First-principles data

- TaFeSi [P-62m], double counting: fixed, kelvin: 600: PBEsol+DMFT at 600 K with a fixed double counting minimum of the magnetic-ion character at the VBM and at the CBM (DMFT, 0 if gapless or if the gap is set by a wide band) 0.0 %
- KEuNb2O6 [Imm2]: r2SCAN meta-GGA (remark: the magnetic order is undecided) highest magnetic moment on any atom 6.75 μB, magnetic polarization J 0.61 T, Fermi-level spin polarization magnitude 15 %, energy by which FM order is favored over the best competing order 1 meV per magnetic atom
- ordered Mg0.75Zn0.25O [Pm-3m], -3% biaxial strain parallel to (001), zero out-of-plane strain: DFT (PBEsol) average distance from each atom to its closest neighbor 2.051 angstrom, shortest O–X distance (X in the first shell) 2.051 angstrom, d_max from O to its first coordination shell 2.115 angstrom
- PdO2 [Pnnm], temperature: 300: r2SCAN meta-GGA 4-phonon to total scattering rate ratio for heat-carrying modes (phonon BTE, r2SCAN, 300 K) 3 %, MFP below which phonons contribute 50% of κ_lat at 300 K (r²SCAN, BTE) 118.0 nm
- CaZn2P2 [P-3m1]: PET-OMat-S (machine-learned potential) average lattice thermal conductivity at 300 K 4.900 W/(m·K), lattice contribution to the thermal conductivity normal to the c axis at 300 K 5.350 W/(m·K), κL,c(300 K) 4.001 W/(m·K), lattice thermal conductivity (κxx + κyy + κzz)/3 at 300 K with one isotope per element 5.033 W/(m·K); vs experiment: thermal conductivity = 3.3 W/(m K) (295 K, experimental lattice thermal conductivity)
- Y2UO5 [R-3m]: r2SCAN meta-GGA net magnetization 0.25 μB/atom
- TiCu2Al [P4mm]: PET-OMAD-S (machine-learned potential) lowest Γ-point phonon frequency excluding acoustic modes (imaginary reported as negative) 171.2 cm-1
- SrHgO2 [R-3m]: r2SCAN+rVV10 net magnetization 0.00 μB/atom